At the r²SCAN level, LiAcTc2O6 (R-3) shows a volume of 12 Å³ per atom.
According to r²SCAN, Tl2BaS2 (P-3m1) has a density of 6.15 g/cm³, an energy above competing phases of 9 meV/atom and a cohesive energy of 3.65 eV/atom.
At the GGA-PBE level, zinc-blende GaP (F-43m) (under 1 GPa) shows an electron effective mass of 0.31 electron masses. In experiments on GaP (zincblende, F-43m) at ambient pressure, the electron mass is 0.35 m_e.
At the HSE06@PBE level, KYS2 (R-3m) (fixed KBiS2 cell) shows a computed smallest direct gap of 4.211 eV.
According to GGA-PBEsol, ZrWGe2 (P-6m2) has a formation energy of 0.0 eV per atom.
According to PBE+D4, rock-salt CsH has a hole mass (harmonic mean over directions) of 0.668 m_e.
At the an optimally tuned hybrid (PBE-based) level, LiYMgSb2 (P3m1) shows a tuned share of exact exchange at short range of 27.8 % and a spread of the Wannier function that it's tuned on of 4.16 Å².
At the r²SCAN+rVV10 level, Rb2MnCl6 (Fm-3m) shows a volume of 26 Å³ per atom. As measured, it has a volume of 26.45 Å³/atom (diffraction).
According to r²SCAN, Sc4OsSnBi2 (P4/mmm) (remark: the magnetic order is undecided) has a largest atomic moment of 0.50 μB, a magnetisation of 0.00 T, a size of the spin polarisation at Fermi level of 0.0 % and a lead of parallel spins over the best other order of -2 meV per magnetic atom.
At the r²SCAN level, Ti3WC4 (Pm-3m) shows a computed band gap of 0.0 eV.
According to HSE06+D3, rhombohedral BaTiO3 (R3m) has a computed least direct gap of 4.08 eV, a density of 6.23 g/cm³ and an energy above competing phases of -49 meV/atom. When BaTiO3 (P4mm) is measured, the smallest direct gap is 3.05 eV (298 K, optical absorption). When BaTiO3 (perovskite, P4mm) is measured, the density is 6.02 g/cm³.
At the PBE+U level, Fe2Bi3O7 (Cc) shows a volume of 14 Å³ per atom.
At the GGA-PBE level, YSeS (P4/nmm) shows a volume of 21 Å³ per atom.
According to rev-vdW-DF2, CuAu-ordered InGaSb2 (P-4m2) has a volume of 33 Å³ per atom.
At the PW91 level, Ta2WCN2 (P3m1) shows a density of states within about 0.2 eV of the Fermi level of 0.112 states/eV per atom.
According to r²SCAN, KLiZnS2 (I-4m2) has a magnetic moment of 0.0 μB per atom.
According to optB88-vdW, Ga2ScN3 (I-4m2) has an electron effective mass of 0.24 electron masses.
At the r²SCAN+U level, LiFeSi2O6 (P2_1) shows a largest atomic moment of 3.80 μB, a magnetisation of 0.00 T and a lead of parallel spins over the best other order of -83 meV per magnetic atom.
According to GGA-PBE, In3GaP3As (Imm2) (Imm2 atomic arrangement with 50% mixed pairs) has a density of 4.701 g/cm³, a mean distance to the nearest neighbour of 2.494 Å, a lattice constant a of 8.339 Å, a lattice constant b of 8.353 Å and a lattice constant c of 11.81 Å.
At the GGA-PBEsol level, SrCu2As2 (I4/mmm) shows a density of 6.58 g/cm³ and a states at Fermi level of 0.40 per eV per atom.
At the r²SCAN+rVV10 level, CdI2-type CoI2 shows a density of 5.66 g/cm³ and a cohesive energy of 2.88 eV/atom. In the lab, it shows a density of 5.58 g/cm³ and a cohesive energy of 2.52 eV per atom (heats of formation).
At the r²SCAN+rVV10 level, HgB2O3F2 (C2) shows a shear modulus of 64 GPa and a Young's modulus of 162 GPa.
According to HSE, Tl2VOF5 (Imm2) has a computed least direct gap of 3.04 eV.
At the MACE-MPA-0 (machine-learned potential) level, HfSiC2 (R3m) (+1% [0001] uniaxial strain) shows an energy relative to the unstrained cell of 0.881 meV/atom and a uniaxial stress, positive in tension of 2.054 GPa.
At the r²SCAN+rVV10 level, Cs2Na2HfTe4 (C222) shows a density of 4.35 g/cm³, an energy above competing phases of 28 meV/atom and a cohesive energy of 3.44 eV/atom.
At the r²SCAN level, La3Pd3GeP2 (P6_3/mmc) shows a volume of 22 Å³ per atom.
At the r²SCAN+rVV10 level, Ba2BiI (R-3m) shows a frequency of ²⁰⁹Bi's highest NQR line of 20.2 MHz.
According to HSE, NaLu2TaO6 (P2_1) has a computed least direct gap of 6.16 eV.
At the r²SCAN level, NaReN2 (P-6m2) shows a density of 9.39 g/cm³ and a cohesive energy of 5.03 eV/atom.
According to optB86b-vdW, SbTeI (Pnma) has a density of 5.72 g/cm³. Experimentally, it has a density of 5.96 g/cm³ (298 K, X-ray).
According to r²SCAN+rVV10, Mn3Ni2Si (Fd-3m) (+1.5% equibiaxial strain in (001)) has a density of states within about 0.4 eV of the Fermi level of 0.369 states/eV per atom, a spin polarisation near the Fermi level of 7.71 % and a largest spin moment on one atom of 3.639 μB.
At the BSE on r²SCAN level, NOF (Pmn2_1) shows a linear dichroism of the N K edge of 25.318 Mb and a depth of the N K edge's first peak under the conduction band by the Bethe-Salpeter equation of 8.1 eV.